Q: What does PET-OMAD-S (machine-learned potential) give for chalcopyrite CuInSe2 (I-42d)?
A: The softest optical mode frequency at q = 0 (negative if unstable) is 53.45 cm^-1, the mean linear expansion coefficient α at room temperature is 6.786 ×10⁻⁶ K⁻¹, the Grüneisen γ(300 K) is 0.742, the isobaric heat capacity Cp at room temperature is 96.12 J/(mol K) and the entropy (298.15 K) is 162.24 J/(mol K).
As measured, CuInSe2 (I-42d) has a linear thermal expansion coefficient of 6.6 10⁻⁶/K and a standard entropy of 163 J/(mol K) (298 K, EMF).

Task: estimate the PET-OMAD-S (machine-learned potential) result for In₂NP (P-4m2, No. 115).
Answer: softest optical mode frequency at q = 0 (negative if unstable) 89.88 cm^-1, mean linear expansion coefficient α at room temperature 5.188 ×10⁻⁶ K⁻¹, Grüneisen γ(300 K) 0.795, isobaric heat capacity Cp at room temperature 86.04 J/(mol K) and entropy (298.15 K) 111.72 J/(mol K)

Q: What does GGA-PBEsol give for C₂TaTi (P4/mmm, No. 123)?
A: The softest optical mode frequency at q = 0 (negative if unstable) is 240.4 cm^-1, the mean linear expansion coefficient α at room temperature is 5.263 ×10⁻⁶ K⁻¹, the α⊥c(300 K) is 5.399 ×10⁻⁶ K⁻¹, the αc at room temperature is 4.990 ×10⁻⁶ K⁻¹, the Grüneisen γ(300 K) is 1.722 and the isobaric heat capacity Cp at room temperature is 72.04 J/(mol K).

Q: What does PET-OMAD-S (machine-learned potential) give for fcc iridium (Ir) (Fm-3m, No. 225)?
A: The mean linear expansion coefficient α at room temperature is 6.945 ×10⁻⁶ K⁻¹, the Grüneisen γ(300 K) is 2.843, the isobaric heat capacity Cp at room temperature is 24.31 J/(mol K) and the entropy (298.15 K) is 34.24 J/(mol K).
As measured, it has a linear thermal expansion coefficient of 6.8 10⁻⁶/K (293 K), a Grüneisen parameter of 2.39, a heat capacity of 24.9 J/(mol K) (300 K) and a standard entropy of 35.48 J/(mol K) (fcc, 298.15 K).

Task: estimate the PBEsol, harmonic, at constant volume result for CsWTc2As3 (P21/m).
Answer: harmonic lattice specific heat at 298 K computed with the PBEsol functional 164.5 J/(mol K)

Task: estimate the PBEsol, quasi-harmonic to first order, at constant pressure, with the electrons' part, if any result for Ge₂HoPd₂ (I4/mmm, No. 139).
Answer: PBEsol specific heat at constant pressure at room temperature 124.0 J/(mol K)

Q: What does GGA-PBEsol give for BaHgO₂ (R-3m, No. 166)?
A: The entropy (298.15 K) is 140.28 J/(mol K).

Q: What does PBEsol, harmonic give for LiS₂Sm (R-3m, No. 166)?
A: The edge ratio ν_high/ν_low of the lowest-frequency vibrational band gap calculated with PBEsol (1 if no gap opens) is 1, the PBEsol zero-point energy is 34.3 meV/atom and the vibrational entropy at 298 K (PBEsol) is 126.0 J/(mol K).

Task: estimate the PET-OMAD-S (machine-learned potential) result for ordered Sc₀.₅Al₀.₅N (R3m, No. 160).
Answer: softest optical mode frequency at q = 0 (negative if unstable) 165.8 cm^-1, mean linear expansion coefficient α at room temperature 3.747 ×10⁻⁶ K⁻¹, α⊥c(300 K) 5.391 ×10⁻⁶ K⁻¹, αc at room temperature 0.458 ×10⁻⁶ K⁻¹, Grüneisen γ(300 K) 0.784 and isobaric heat capacity Cp at room temperature 34.70 J/(mol K)

Q: What does GGA-PBEsol give for scheelite-type barium molybdate (BaMoO4) (at 6 GPa)?
A: The softest optical mode frequency at q = 0 (negative if unstable) is 68.40 cm^-1, the mean linear expansion coefficient α at room temperature is 7.622 ×10⁻⁶ K⁻¹, the Grüneisen γ(300 K) is 0.950, the isobaric heat capacity Cp at room temperature is 115.62 J/(mol K) and the entropy (298.15 K) is 141.24 J/(mol K).
Measurements on BaMoO4 (I41/a) at ambient pressure find a linear thermal expansion coefficient of 8.53 10⁻⁶/K (powder, 298 to 1273 K, high-temperature X-ray diffraction) and a heat capacity of 114.7 J/(mol K) (298 K). Measurements on BaMoO4 (tetragonal, I41/a) at ambient pressure find a standard entropy of 146.9 J/(mol K) (298 K).

Task: estimate the GGA-PBEsol result for lithium oxide (Li2O) (Fm-3m, No. 225).
Answer: mean linear expansion coefficient α at room temperature 18.94 ×10⁻⁶ K⁻¹, Grüneisen γ(300 K) 1.338, isobaric heat capacity Cp at room temperature 53.37 J/(mol K) and entropy (298.15 K) 36.06 J/(mol K)
As measured, Li2O (Fm-3m) has a linear thermal expansion coefficient of 33.6 10⁻⁶/K (300 to 1280 K, mean linear coefficient), a heat capacity of 54.1 J/(mol K) (298 K) and a standard entropy of 37.57 J/(mol K) (298 K).

Task: estimate the GGA-PBEsol result for Sn3Se2Te (P-3m1).
Answer: softest optical mode frequency at q = 0 (negative if unstable) 30.28 cm^-1, mean linear expansion coefficient α at room temperature 20.99 ×10⁻⁶ K⁻¹, α⊥c(300 K) 22.09 ×10⁻⁶ K⁻¹, αc at room temperature 18.80 ×10⁻⁶ K⁻¹, Grüneisen γ(300 K) 2.264 and isobaric heat capacity Cp at room temperature 153.60 J/(mol K)

Task: estimate the self-consistent phonons (a learned potential corrected by PBEsol, on DFT's structure as the potential relaxed it when warm) result for Cs3Na3Bi2 (R-3m).
Answer: static frequency of the softest cell-doubling phonon at room temperature (SCPH, PBEsol-corrected potential) 9 cm^-1, lowest optical phonon frequency at Γ in the static limit at room temperature from SCPH with a PBEsol-corrected interatomic potential 26 cm^-1, static-limit frequency of the lowest optical phonon at Γ, if it is IR-active, at room temperature from SCPH with a PBEsol-corrected interatomic potential 26 cm^-1, SCPH static-limit frequency of the lowest superlattice phonon at room temperature with a potential corrected to the PBEsol level 9 cm^-1, phonon entropy Sph (300 K, SCPH, PBEsol-corrected machine-learning force field) 458.4 J/(mol K) and F_vib(300 K) from SCPH with a PBEsol-corrected MLIP -100.6 meV/atom

Task: estimate the r2SCAN, harmonic, at constant volume result for cubic niobium carbide (NbC) (at: L).
Answer: harmonic heat capacity at 298 K by r2SCAN 37.0 J/(mol K)
When it is measured, the heat capacity is 36.8 J/(mol K) (298 K).

Task: estimate the a learned potential, harmonic, at constant volume, on a structure that the potential relaxed and DFT didn't result for BaAuHS (R3m) (element: Ba).
Answer: MLIP harmonic CV(298 K) 78.4 J/(mol K)

Task: estimate the LDA result for BSb (F-43m).
Answer: mean linear expansion coefficient α at room temperature 4.431 ×10⁻⁶ K⁻¹, Grüneisen γ(300 K) 0.840, isobaric heat capacity Cp at room temperature 37.14 J/(mol K) and entropy (298.15 K) 41.08 J/(mol K)